Measurements on MgS (NaCl type, Fm-3m, 8 atoms per cell) yield a cell volume of 139.9 Å³. Measurements on RhO2 (P42/mnm, Z = 2, powder X-ray diffraction) yield a cell volume of 62.19 Å³. By experiment, one obtains for RbHoS2 (R-3m, hexagonal axes, 12 atoms per cell) a cell volume of 322.4 Å³. Measurements on Tb2Au5F21 (P-1, Z = 2, diffraction) yield a cell volume of 859.8 Å³. Measurements on PuOCl (PbFCl type, P4/nmm, 6 atoms per cell) yield a cell volume of 108.5 Å³. Measurements on N2 (α-N, Pa-3, Z = 4) yield a cell volume of 181.4 Å³. Measurements on BaNaCr2F9 (P21/c, 52 atoms per cell, diffraction) yield a cell volume of 683.7 Å³. Measurements on NdTl (CsCl type, Pm-3m, Z = 1, 298 K) yield a cell volume of 56.98 Å³. Measurements on CeIrSi3 (I4mm, 10 atoms per cell, polycrystal, 295 K, powder X-ray diffraction) yield a cell volume of 175 Å³. Measurements on LiPrW2O8 (P-1, Z = 2, diffraction) yield a cell volume of 310.4 Å³. Measurements on Na3RhCl6 (P-31c, Z = 2, laboratory X-ray powder diffraction) yield a cell volume of 479 Å³. Measurements on Co21Sn2B6 (Cr23C6 type (tau), Fm-3m, 116 atoms per cell) yield a cell volume of 1191 Å³. Measurements on Fe2O3 (C2/c, Z = 16, 293 K, diffraction) yield a cell volume of 805.4 Å³. By experiment, one obtains for SrCrF6 (R-3m, hexagonal axes, 24 atoms per cell) a cell volume of 300.4 Å³. Measurements on CaCrF6 (R-3, hexagonal axes, 24 atoms per cell) yield a cell volume of 349 Å³. By experiment, one obtains for RbC10 (Im-3, Z = 12, diffraction) a cell volume of 1537 Å³. By experiment, one obtains for FeTiO3 (LiNbO3-type, R3c, hexagonal axes, 30 atoms per cell, natural grains in shocked meteorite, electron diffraction) a cell volume of 312.3 Å³. Measurements on Ni4W (body-centred tetragonal, I4/m, Z = 2) yield a cell volume of 116.6 Å³. Measurements on U4Al7Si5 (I4/mmm, 64 atoms per cell, 293 K, diffraction) yield a cell volume of 1171 Å³. By experiment, one obtains for HoMnO3 (Pnma, Z = 4, 295 K, neutron diffraction) a cell volume of 225.8 Å³. Measurements on SiO2 (Pnnm, 108 atoms per cell, 333 K, diffraction) yield a cell volume of 1955 Å³. By experiment, one obtains for Cu2Te2Cl2O5 (P-4, 22 atoms per cell, diffraction) a cell volume of 367.1 Å³. By experiment, one obtains for AlCo (Pm-3m, Z = 1) a cell volume of 23.39 Å³. By experiment, one obtains for Cu (Fm-3m, 4 atoms per cell, polycrystal, electropolished, commercial-purity copper M1, X-ray diffraction) a cell volume of 47.24 Å³.